Calculated properties

| Crystal | Space group | System | Method | Remark | Result | measured |
|---|---|---|---|---|---|---|
| LaRh3Si2 | Imma | dilute P solute | r2SCAN meta-GGA | it replaces Si | heat of solution at saturation 0.20 eV; change of volume -1.3 Å³ per solute atom | - |
| monoclinic ErNbO₄ | - | negative charge carriers (e⁻) | r2SCAN with spin–orbit coupling | - | Seebeck coefficient at 300 K (doping 1e+18 per cm³) -659 μV/K; Seebeck coefficient at 300 K (doping 1e+19 per cm³) -461 μV/K; Seebeck coefficient at 300 K (doping 1e+20 per cm³) -269 μV/K; Seebeck coefficient at 300 K (doping 1e+21 per cm³) -121 μV/K | - |
| cubic Na₆CdBr₂Cl₆ | Fm3̄m, cubic | - | r2SCAN+rVV10 | - | energy above hull 24 meV/atom; cohesive energy 3.17 eV/atom; density 2.84 g/cm³ | - |
| rhombohedral HgGa₄P₄Se | R3m, rhombohedral | +1.5% biaxial (0001) strain at constant perpendicular cell length | HSE06 hybrid DFT | - | lowest optical phonon at the zone centre (negative if imaginary) 29.07 cm⁻¹ | - |
| monoclinic C₂H₅Cl | P2₁/c, monoclinic | pressure: 2 GPa | HSE06+D3(BJ) | - | volume 8.9 Å³ per atom | C2H5Cl (P21/c) at ambient pressure: volume 10.85 Å³/atom (100 K, diffraction) |
| Hg4CdSe5 | P3m1 | - | r2SCAN+rVV10 | - | theoretical band gap 0.00 eV | - |
| kingite (Al₃(PO₄)₂F₃·7H₂O) | - | - | r2SCAN+rVV10 | - | energy above hull 1 meV/atom; cohesive energy 4.60 eV/atom; density 2.41 g/cm³ | - |
| orthorhombic ordered InSb₀.₇₅P₀.₂₅ | Pmm2, orthorhombic | - | HSE06+D3 | - | net magnetic moment 0.00 μB per atom | - |
| VO₂(M1) | - | - | r2SCAN+U shifted to the HSE06 gap | - | refractive index at long wavelengths 2.71; electronic permittivity 7.32; refractive index at 589 nm 3.12; birefringence at long wavelengths 0.149; birefringence at 589 nm 0.322; onset of direct absorption at 1 per μm 2.17 eV | refractive index 2.76 (at 3400 nm), electronic permittivity 12 (295 K, infrared micro-transmission) |
| Nb5Si3 | I4/mcm | - | revPBE+D3 | - | volume 15.4 Å³ per atom | volume 15.91 Å³/atom (diffraction) |
| C4H24B2MgN4 | P21212 | - | r2SCAN+rVV10 | - | mean Bader charge (N) -1.23 e; mean Bader charge (H) -0.07 e; mean Bader charge (Mg) 1.72 e; mean Bader charge (B) 1.78 e; mean Bader charge (C) 0.33 e | - |
| orthorhombic SrGeOSe₂ | P2₁2₁2₁, orthorhombic | temperature: 600 K | r2SCAN meta-GGA | - | frequency below which heat is carried in 100 nm grains (50%) 40 cm-1; frequency below which heat is carried in 100 nm grains (90%) 231 cm-1 | - |
| hexagonal DyMgIn intermetallic | P6̄2m, hexagonal | - | r2SCAN meta-GGA | - | plasma frequency 1.78 eV; rms Fermi velocity 4.87 ×10⁵ m/s; resistivity times mean free path 78.5 ×10⁻¹⁶ Ω m²; lowest plasma frequency 1.40 eV; highest plasma frequency 2.35 eV; resistivity times mean free path along best axis 46.5 ×10⁻¹⁶ Ω m² | - |
| Fe3(PO4)2(OH)2 | P21/c | - | r2SCAN+U | - | isochoric specific heat at 298 K 0.680 J/(g K) | - |
| Cu₂ZnSi₀.₀₈₃Ge₀.₉₁₇Te₄ | I4̄2m, tetragonal | configurationally random alloy | r2SCAN+rVV10 | - | mean nearest neighbour distances (Si–Te) 2.56 Å; mean nearest neighbour distances (Ge–Te) 2.63 Å | - |
| orthorhombic V₂TaSn intermetallic | Cmcm, orthorhombic | (001) biaxial strain, ε = -0.75% | HSE06 hybrid DFT | - | density of states within about 0.2 eV of the Fermi level 0.528 states/eV per atom; energy relative to the unstrained cell 2.116 meV/atom; mean in-plane stress, positive in tension -2.422 GPa | - |
| tetragonal K₂SCl₄IBr | I4, tetragonal | - | M06 | - | theoretical band gap 2.82 eV | - |
| trigonal ordered Hf₀.₇₅Zr₀.₂₅S₁.₇₅Se₀.₂₅ | P3m1, trigonal | P at the S position (site 1 of 7), sublattice concentration 1/28 | r2SCAN+D3(BJ) | doubtful: the moment doesn't fit the electron count, so bands are partly filled on this k-mesh | net spin moment of the cell 0.750 μB; largest spin moment on one atom 0.239 μB | - |
| rhombohedral ordered Sn₀.₄Si₀.₂Ge₀.₄ | R3m, rhombohedral | pressure: 6 GPa | vdW-DF3-opt1 | - | theoretical band gap 0.00 eV | - |
| CuTaAl6 | P4/mmm | - | EAM (force field) | - | elastic constant C44 45.96 GPa; Poisson's ratio (Hill average) 0.369; longitudinal speed of sound in a polycrystal 4.778 km/s; transverse speed of sound in a polycrystal 2.179 km/s; elastic Debye temperature 290.1 K | - |
| orthorhombic Ni₂In₃Bi intermetallic | Fmm2, orthorhombic | - | DFT (PBEsol) | - | lowest optical phonon at the zone centre (negative if imaginary) 84.00 cm⁻¹ | - |
| rhombohedral ordered Mg₀.₂Cd₀.₈S₀.₆Te₀.₄ | R3m, rhombohedral | fixed MgZn₄S₃Te₂ cell | r2SCAN+SOC | - | theoretical smallest direct gap 0.482 eV | - |
| EuSnF7 | P21/c | - | HSE06 hybrid DFT | - | theoretical least direct gap 5.10 eV | - |
| rhombohedral barium strontium tungsten oxide Ba₂SrWO₆ | R3̄, rhombohedral | F at the O position | r2SCAN with HSE06 band edges | further charges may be stable | transition level above valence band (+1/0) 3.75 eV; transition level below conduction band (+1/0) 0.68 eV | - |